Computed values

Within PBEsol, GaZrGe₂ in I4/mmm is found to have an average DOS within approximately ±0.2 eV of the Fermi level of 0.545 states/eV per atom and a mean magnitude of the group velocity on the Fermi surface of 4.752 10⁵ m/s.
FeBaF₄ in Cmc2₁ was studied in RPBE, where its lattice parameter a equals 4.374 Å, its unit cell dimension b equals 15.522 Å and its length of lattice vector c equals 5.979 Å. Measurements on FeBaF4 (Cmc21) find a = 4.24, b = 14.873, c = 5.834 Å (diffraction, on the paper's own axes).
Within r2SCAN+U+rVV10, TiPb₂KBr₈ in P1̄ is found to have a distance to the convex hull of 48 meV/atom, a ρ of 5.06 g cm⁻³ and a formation enthalpy with spin-orbit coupling of -1.255 eV/atom.
Sr₂FeC₂N₂ in Ibam was studied in r2SCAN, where its occupation n_3d per Fe atom equals 6.9, its mean energy of the filled iron 3d states measured from the valence band edge equals -1.72 eV, its occupation n_2p per C atom equals 2.9, its mean energy of the filled carbon 2p states measured from the valence band edge equals -5.22 eV, its occupation n_2p per N atom equals 4.2 and its mean energy of the filled nitrogen 2p states measured from the valence band edge equals -4.48 eV.
Within r2SCAN, SnAgLa in P6₃mc is found to have a ħω_p of 1.00 eV, an rms band velocity at the Fermi level of 3.47 ×10⁵ m/s, a product of electrical resistivity ρ and carrier mean free path λ of 213 ×10⁻¹⁶ Ω m², a lowest Drude plasma frequency of 0.64 eV, a largest intraband plasma frequency of 1.14 eV and a resistivity × MFP along the best axis of 176 ×10⁻¹⁶ Ω m².
Sr6MgW4O18 in P1 was studied in r2SCAN+SOC, where its spin splitting of the valence band equals 13 meV, its split-off gap in the conduction band equals 0.20 eV, its SOC-induced conduction-band spin splitting equals 19 meV and its conduction band spin splitting parameter αc equals 0.10 eV Å.
Electron transport in antimony telluride (Sb₂Te₃) in P3̄m1 was studied in r2SCAN+SOC (remark: The undoped crystal's own electrons and holes change the coefficient by 10 μV/K or more up to 10¹⁸ per cm³ at 300 K, up to 10¹⁹ at 600 K and up to 10²⁰ at 900 K, and the second set's often at heavier doping and lower temperature too. Those values hang on the gap, and on giving electrons and holes the same relaxation time. r2SCAN usually makes a gap too narrow. HSE06 gives these bands a gap of 0.16 eV), where its maximum power factor per unit relaxation time (PF/τ) at 300 K equals 19 ×10¹⁰ W/(m K² s) and its maximum power factor per unit relaxation time (PF/τ) at 600 K equals 52 ×10¹⁰ W/(m K² s).
Within r2SCAN, the Mg₂SeS (100) surface in P4̄m2 is found to have a specific surface energy of 0.60 J m-2.
Ra2H2S in P-3m1 was studied in r2SCAN+rVV10, where its me* in the ab plane equals 0.67 mₑ and its electron mass parallel to the c-axis equals 0.65 mₑ.
Within r2SCAN, Ge₃O₄ in P4₂/mbc (at a temperature of 300 K) is found to have a κL along a of 7.1 W/m·K, a LTC along the b-axis of 7.1 W/m·K and a c-axis lattice thermal conductivity of 15 W/m·K.
the trigonal BaMg₂P₂(101̄1)/rhombohedral Sr₃P₂O₈(011̄5) heterojunction was studied in r2SCAN+rVV10 with HSE06 band edges, where its band offset VBM(BaMg₂P₂) − VBM(Sr₃P₂O₈) equals 3.95 eV and its band offset CBM(BaMg₂P₂) − CBM(Sr₃P₂O₈) equals -1.83 eV.
A neutral vacancy on the Cr sublattice in CrWNb₂C₂ in P4mm (24 atoms per supercell, pure elements as reference) was studied in HSE06 (remark: doubtful: it includes the strain energy of another functional's geometry), where its energy of formation equals 1.85 eV.
Within r2SCAN+rVV10, Ba2GaBiO in P21/m (remark: without LO-TO splitting) is found to have a highest Γ-point phonon frequency of 475 cm-1.
Within r2SCAN, Sn₄In₃Ca₂ in C2/m is found to have an unscreened Drude plasma frequency ħω_p of 5.64 eV, a lowest of the three principal unscreened plasma energies of 4.99 eV, a lowest plasmon frequency of 12.19 eV, a plasmonic figure of merit −ε′/ε″ at 633 nm of 0.83, a solar absorptance of an opaque sample of 25 % and a visible light transmittance of a 10 nm film of 15 %.
Within PET-MAD-S 1.6 (machine-learned potential), AuAt in F4̄3m is found to have a bulk modulus B of 37 GPa.
Within r2SCAN+rVV10 with HSE06 band edges, the tetragonal GeO₂(100)/rhombohedral GeSb₂Te₄(0001) heterojunction is found to have a band offset VBM(GeO₂) − VBM(GeSb₂Te₄) of -3.82 eV and a band offset CBM(GeO₂) − CBM(GeSb₂Te₄) of -0.300 eV.